Computed values

Mo-site In in monoclinic TaMoS3Te in P2/m (1 out of 4) was studied in r²SCAN+D3(BJ), where its a equals 5.818 angstrom, its b-axis lattice constant equals 3.409 angstrom, its c lattice constant equals 12.90 angstrom, its mean dopant–neighbour distance over the 6 closest atoms equals 2.655 angstrom and its volume change per atom equals 5.215 %.
Within HSE06, trigonal MgCd2Zn3S6 in P3m1 is found to have an a of 3.963 angstrom, a c lattice constant of 19.57 angstrom, a calculated density of 3.977 g/cc, an avg. NN distance r_NN of 2.404 angstrom, a shortest S–neighbor distance in the first coordination shell of 2.341 angstrom and a maximum first-shell bond length around sulfur of 2.535 angstrom.
Within HSEsol, orthorhombic calcium iridate (CaIrO3) in Cmcm is found to have an a of 3.141 angstrom, a b-axis lattice constant of 9.731 angstrom and a c lattice constant of 7.172 angstrom. In experiments on it, a = 3.147, b = 9.859 Å (post-perovskite, Cmcm setting, diffraction, on the paper's own axes).
Co-site Ru in tetragonal Mn6FeCo in P4/mmm (1 out of 4) was studied in PBEsol (remark: doubtful), where its a equals 4.950 angstrom, its c lattice constant equals 3.462 angstrom, its mean dopant–neighbour distance over the 12 closest atoms equals 2.513 angstrom and its volume change per atom equals 1.430 %.
monoclinic CdHg3Sn2Si2P8 in C2 was studied in r2SCAN, where its a equals 8.166 angstrom, its b-axis lattice constant equals 11.20 angstrom, its c lattice constant equals 8.176 angstrom, its calculated density equals 5.574 g/cc, its avg. NN distance r_NN equals 2.345 angstrom and its angle β between the conventional lattice vectors a and c equals 90.00 degrees.
As-site S (site 2 of 6) in monoclinic In6GaPAs6 in Cm (1 out of 18) was studied in r2SCAN, where its a equals 7.378 angstrom, its b-axis lattice constant equals 4.273 angstrom, its c lattice constant equals 24.45 angstrom, its mean dopant–neighbour distance over the 4 closest atoms equals 2.650 angstrom and its volume change per atom equals 0.376 %.
triclinic C6H6BIO2 in P-1 was studied in HSE06+D3, where its a equals 4.867 angstrom, its b-axis lattice constant equals 7.201 angstrom, its c lattice constant equals 11.11 angstrom, its calculated density equals 2.131 g/cc and its avg. NN distance r_NN equals 1.177 angstrom. Experiment gives C6H6BIO2 (P-1) a = 4.913, b = 7.259, c = 11.19 Å (single crystal, 193 K, single-crystal X-ray diffraction, on the paper's own axes).
Fe-site Be in Heusler FeCo2Ga (1 out of 8) was studied in PBEsol, where its a equals 5.611 angstrom, its mean dopant–neighbour distance over the 8 closest atoms equals 2.413 angstrom and its volume change per atom equals -1.346 %.
Within PBEsol, beta-dichromium nitride is found to have an a of 4.718 angstrom and a c lattice constant of 4.360 angstrom. Experimentally, it has a = 4.806, c = 4.478 Å (hexagonal).
TiNiP in Pnma was studied in r2SCAN, where its a equals 6.040 angstrom, its b-axis lattice constant equals 3.554 angstrom, its c lattice constant equals 6.880 angstrom, its calculated density equals 6.186 g/cc, its avg. NN distance r_NN equals 2.340 angstrom and its minimum atomic pair distance r_min equals 2.246 angstrom.
Within r2SCAN, Ru-site Ag in tetragonal Zr2RuPd in P4/mmm (1 out of 8) is found to have an a of 3.266 angstrom, a c lattice constant of 6.793 angstrom, a mean dopant–neighbour distance over the 8 closest atoms of 2.906 angstrom and a volume change per atom of 0.943 %.
Within r2SCAN, β-quartz silicon dioxide (+0.8% [0001] uniaxial strain) is found to have an a of 5.045 angstrom, a c lattice constant of 5.589 angstrom, a calculated density of 2.429 g/cc, an avg. NN distance r_NN of 1.609 angstrom, a shortest O–neighbor distance in the first coordination shell of 1.609 angstrom and a maximum first-shell bond length around oxygen of 1.609 angstrom. When unstrained SiO2 (high-temperature quartz, P6222) is measured, a = 5, c = 5.46 Å (high-temperature phase, above 573 C). When unstrained SiO2 (β-quartz, P6222) is measured, the density is 2.533 g/cm³.
Within r2SCAN, WAlO4 in C2/m is found to have an a of 9.120 angstrom, a b-axis lattice constant of 5.734 angstrom, a c lattice constant of 4.565 angstrom, a calculated density of 7.654 g/cc and an avg. NN distance r_NN of 1.897 angstrom. In experiments on it, a = 9.069, b = 5.705, c = 4.541 Å (X-ray diffraction, on the paper's own axes) and the density is 7.69 g/cm³ (single crystal).
trigonal AgC2N3 in P3121 was studied in r2SCAN (remark: doubtful: two programs disagree under PBEsol), where its a equals 3.530 angstrom. In the lab, it shows a = 3.599, c = 22.859 Å (single crystal, 293 K, single-crystal X-ray diffraction).
Within r2SCAN, W substituting for Fe (8-fold site) in Fe3Al2Si3 in P-1 (1 in 12) is found to have an a of 4.609 angstrom, a b-axis lattice constant of 6.313 angstrom, a c lattice constant of 7.466 angstrom, a mean dopant–neighbour distance over the 8 closest atoms of 2.536 angstrom and a volume change per atom of 2.950 %.
orthorhombic Sr2Pt4Zn3Ga in C222 was studied in r2SCAN, where its a equals 6.066 angstrom, its b-axis lattice constant equals 6.099 angstrom and its c lattice constant equals 10.52 angstrom.
Within r2SCAN, wurtzite-stannite Ag2HgSnSe4 is found to have an a of 8.459 angstrom, a b-axis lattice constant of 7.506 angstrom and a c lattice constant of 7.106 angstrom. In experiments on Ag2HgSnSe4 (Pmn21), a = 8.461, b = 7.34, c = 6.99 Å (diffraction, on the paper's own axes).
Na-site Mg (next to 3 As, 1 Li and 2 Na) in monoclinic Cs2Na3LiAs2 in Pm (1 out of 12) was studied in r2SCAN, where its a equals 7.018 angstrom, its b-axis lattice constant equals 4.995 angstrom, its c lattice constant equals 7.457 angstrom, its mean dopant–neighbour distance over the 6 closest atoms equals 2.830 angstrom and its volume change per atom equals 1.175 %.
Within revPBE, orpiment (As2S3) in P21/c (remark: it relaxed far from the starting structure) is found to have an a of 5.007 angstrom, a b-axis lattice constant of 14.432 angstrom, a c lattice constant of 12.396 angstrom and a β angle of 113.74 degrees. When As2S3 (P21/c) is measured, a = 4.263, b = 9.606, c = 12.184 Å (monoclinic alpha (orpiment), 300 K, P21/c setting, synchrotron powder XRD, on the paper's own axes).
monoclinic SrTiP2O8 in C2/m was studied in r2SCAN, where its a equals 8.116 angstrom, its b-axis lattice constant equals 5.209 angstrom, its c lattice constant equals 7.361 angstrom, its calculated density equals 3.480 g/cc, its avg. NN distance r_NN equals 1.650 angstrom and its angle β between the conventional lattice vectors a and c equals 93.49 degrees. Measurements on SrTiP2O8 (C2/c) find a density of 3.492 g/cm³ (single crystal, 298 K, X-ray density, single-crystal X-ray diffraction).
Within r2SCAN, a substitutional Mg atom in hexagonal close-packed titanium (1 out of 36) is found to have an a of 2.939 angstrom, a c lattice constant of 4.647 angstrom, a mean dopant–neighbour distance over the 12 closest atoms of 2.928 angstrom and a volume change per atom of 0.412 %.
Within HSE06, cubic Sc5AgS8 in F-43m (biaxial ε_∥ = +0.5%, (111) plane) is found to have an a of 10.76 angstrom, a calculated density of 3.143 g/cc, an avg. NN distance r_NN of 2.505 angstrom, a shortest Sc–neighbor distance in the first coordination shell of 2.470 angstrom, a maximum first-shell bond length around scandium of 2.671 angstrom and a lattice strain Δd/d_0 of the (111) planes of -0.478 %.
tetragonal Ti2CrIr2CoGa2 in P-4m2 was studied in r2SCAN, where its a equals 4.273 angstrom and its c lattice constant equals 6.085 angstrom.
monoclinic zinc diarsenide (ZnAs2) in P21/c was studied in optB88-vdW, where its a equals 9.363 angstrom, its b-axis lattice constant equals 7.765 angstrom, its c lattice constant equals 8.119 angstrom and its β angle equals 102.53 degrees. In the lab, it shows a = 9.287, b = 7.691, c = 8.01 Å (X-ray diffraction, on the paper's own axes).